Computed values

Task: estimate the PET-OMat-S+D3(BJ) (machine-learned potential) result for tetragonal AgCdPS$_{4}$ (I$\bar{4}$).
Answer: volume 24 Å³/atom

Task: estimate the r2SCAN meta-GGA result for monoclinic Na$_{2}$LiRhO$_{4}$ (P2/m).
Answer: volume 10 Å³/atom

Q: What does MACE-MPA-0 (machine-learned potential) give for orthorhombic Zr$_{4}$TiAl$_{3}$ (Fmmm)?
A: The volume is 20 Å³/atom.

Q: What does vdW-DF3-opt2 give for tetragonal Mg$_{2}$AuSn (P4/mmm)?
A: The volume is 21 Å³/atom.

Q: What does r²SCAN+rVV10 give for tetragonal KGaPo$_{2}$ (I4/mcm)?
A: The volume is 34 Å³/atom.

Q: What does HSE06 hybrid DFT give for trigonal Ir$_{7}$Fe$_{2}$ (P$\bar{3}$1m) (remark: not the ground state; doubtful)?
A: The volume is 14 Å³/atom.

Task: estimate the r²SCAN+rVV10 result for monoclinic KCa$_{2}$AcSe$_{4}$ (P2/m).
Answer: volume 29 Å³/atom

Q: What does PET-OMAD-S (machine-learned potential) give for cubic Nb$_{3}$In (Pm$\bar{3}$n)?
A: The volume is 18 Å³/atom.
Experiment gives it a volume of 18.64 Å³/atom (diffraction).